| formula | space group | case | functional | remark | result | experiment |
|---|---|---|---|---|---|---|
| Er₂Te₆Tl₃Tm | C2/m | - | r2SCAN+rVV10 | 4f levels left out | calculated Eg^dir 1.30 eV; calculated E_gap with SO coupling 0.62 eV; calculated SOC-corrected minimum direct gap 1.04 eV | - |
| AgBr₆RbZr | P3̄1c | - | HSE06 | - | calculated Eg^dir 3.16 eV; calculated E_gap with SO coupling 3.12 eV | - |
| Ca₆NaNi₃O₁₂ | C2 | - | r2SCANh | - | calculated Eg^dir 1.94 eV; mass density 4.20 g/cm3; energy relative to competing phases 14 meV per atom | - |
| Ge₂Lu₂O₇ | C2/m | - | r2SCAN | - | calculated Eg^dir 4.50 eV | - |
| Zn2Te3O8 | C2/c | - | HSE06 | - | calculated Eg^dir 4.74 eV | - |
| Magnéli phase O₁₁V₆ | - | - | r2SCAN+U | - | calculated Eg^dir 0.47 eV | - |
| Tl3CuCd2F9 | C2/m | - | HSE06 | - | calculated Eg^dir 4.24 eV; calculated E_gap with SO coupling 4.11 eV | - |
| F₂ORu | P2₁ | - | r2SCAN | - | calculated Eg^dir 0.34 eV | - |
| BiNiO3 | R3 | - | HSE06 | - | calculated Eg^dir 0.55 eV | - |
| SSeSr₂ | R3̄m | - | HSE06 | - | calculated Eg^dir 3.76 eV; mass density 4.08 g/cm3; energy relative to competing phases 6 meV per atom | - |
| ErLi₂Se₄Sm | P2/m | - | HSE06 | 4f levels left out | calculated Eg^dir 2.28 eV | - |
| C11H18F3NO3 | P21/m | - | r2SCAN+rVV10 | - | calculated Eg^dir 4.15 eV | - |
| Fr2OsBrClF4 | Fmm2 | - | HSE06 | - | calculated Eg^dir 2.12 eV | - |
| CdNa₂Se₂ | P3m1 | - | HSE06 | - | calculated Eg^dir 1.47 eV; calculated E_gap with SO coupling 1.39 eV | - |
| Cs₃O₈Ta | I4̄2m | - | HSE06 | - | calculated Eg^dir 5.49 eV; calculated E_gap with SO coupling 5.30 eV; mass density 4.98 g/cm3; energy relative to competing phases 117 meV per atom | - |
| Ag₃F₇Ge | Cm | - | HSE06 | - | calculated Eg^dir 2.92 eV; calculated E_gap with SO coupling 2.51 eV | - |
| Br₈Ge₂NaPu | P2/m | - | HSE06 | - | calculated Eg^dir 2.73 eV | - |
| BiCaHgNa | F4̄3m | - | HSE06 | - | calculated Eg^dir 0.31 eV; calculated E_gap with SO coupling 0.00 eV | - |
| CaGe₂O₆Sr | C2/c | - | HSE06 | - | calculated Eg^dir 4.84 eV; calculated E_gap with SO coupling 4.72 eV | - |
| Ba3AsN | Pm-3m | - | HSE06 | - | calculated Eg^dir 0.64 eV; calculated E_gap with SO coupling 0.59 eV; calculated SOC-corrected minimum direct gap 0.59 eV | - |
| GaBO3 | Pnma | - | HSE06 | - | calculated Eg^dir 5.88 eV; calculated E_gap with SO coupling 5.80 eV | - |
| LiO₄TlZn₂ | I4̄2m | - | r2SCAN | - | calculated Eg^dir 0.75 eV; calculated E_gap with SO coupling 0.74 eV | - |
| In6Se7 | P21/m | - | HSE06 | - | calculated Eg^dir 0.31 eV | smallest direct gap = 0.77 eV (300 K, microthermoreflectance) |
| Bi₂PaRb₂S₆ | C2/m | - | HSE06 | - | calculated Eg^dir 2.12 eV | - |
| EuNa₄Se₆Si₂ | C2 | - | HSE06 | - | calculated Eg^dir 2.64 eV | - |
| MoO₂Rb₂S₂ | C2/c | - | r2SCAN+rVV10 | - | calculated Eg^dir 2.53 eV | - |
| Mg₃NiO₄ | Cmmm | - | GW (G₀W₀@r2SCAN) | - | calculated Eg^dir 5.68 eV; calculated E_gap with SO coupling 5.67 eV; quasiparticle weight at the valence band maximum 0.71; QP weight at the CBM 0.70 | - |
| HoMgPS | P3m1 | no spin | r2SCAN+rVV10 | 4f levels left out | calculated Eg^dir 2.62 eV | - |
| Cs2PdH4 | P42/mnm | - | HSE06 | - | calculated Eg^dir 4.22 eV; calculated E_gap with SO coupling 4.18 eV | - |
| F₅Ni₃O | P2/m | - | r2SCAN+U | - | calculated Eg^dir 1.63 eV | - |
| CaNiO₈Pt₃ | R3̄m | - | r2SCAN+U | - | calculated Eg^dir 2.25 eV; calculated E_gap with SO coupling 2.25 eV | - |
| Cl₃LiSn | R3c | - | HSE06 | - | calculated Eg^dir 4.65 eV | - |